BaPt4B (P6/mmm) by r2SCAN => ε_1 at 633 nm 0.97, Im(ε) at 633 nm 20
FeCu4Zn5 (P4/mmm, no. 123) by r2SCAN => hyperbolic window width 0.00 eV, mean imaginary part of the interband dielectric function from 800 to 2500 nm 23
Li3Ta12O31 (Pm, no. 6) by r2SCAN => minimum plasma frequency over polarization directions 0.00 eV, second-largest principal plasma energy ħω_p as a fraction of the largest 0.00, solar absorptance α_s (flat surface) 84 %, visible light transmission (VLT) at 10 nm film thickness 95 %, −Re(ε)/Im(ε) at a wavelength of 633 nm 0.00, reflectance R at λ = 633 nm 14 %
GaAl3As2Sb2 (P3m1), +1.12% shear strain between [0001] and [11-20] by r2SCAN => minimum optical phonon frequency ω_min at the Γ point (imaginary modes negative) 45.06 cm^-1
F-43m CdS(110) on Ia-3 Lu2O3(110) by r2SCAN+rVV10 with HSE06 band edges => band offset VBM(film) − VBM(substrate) 0.96 eV, band offset CBM(film) − CBM(substrate) -2.65 eV
NiAgCu3 (R3m, no. 160) by EAM (force field) => minimum optical phonon frequency ω_min at the Γ point (imaginary modes negative) 45.60 cm^-1
AgGaS2 (R-3m), +1.5% shear strain between [11-20] and [1-100] by HSE06 => calculated minimum direct band gap 2.287 eV, energy difference ΔE with respect to the unstrained lattice 0.472 meV per atom, stress in shear 0.490 GPa; vs expt.: unstrained AgGaS2 (I-42d): band gap 2.6 eV
Ge2MoF8 (P-1) by r2SCAN+U+rVV10 => Mo atomic magnetic moment μ(Mo) 1.07 Bohr magnetons
Ni7Pt3 (Pmm2), interstitial Zn by r2SCAN (remark: with one Ni atom pushed out of its site, with the framework broken) => binding energy of an extra zinc atom to the host lattice -2.24 eV
NaBaP3O9 (P2_12_12_1, no. 19) by PBE0 => lattice parameter along the a axis 5.852 Å, cell length b 11.152 Å, cell length c 12.368 Å; vs expt.: a = 5.785, b = 11.055, c = 12.278 Å (diffraction, on the paper's own axes)
Cs3AcSb2O8 (P-3m1, no. 164) by r2SCAN => minimum Sb–O interatomic distance 1.85 Å, minimum Ac–O interatomic distance 2.48 Å, minimum Cs–O interatomic distance 2.77 Å
Pb4La2O7 (P-1) by r2SCAN+rVV10 => effective mass of holes at an angle of 11° to [101] 1.3 m_e, hole effective mass m_h* at 16° from the b* axis 2.6 m_e, effective mass of holes at an angle of 16° to [10−1] 4.5 m_e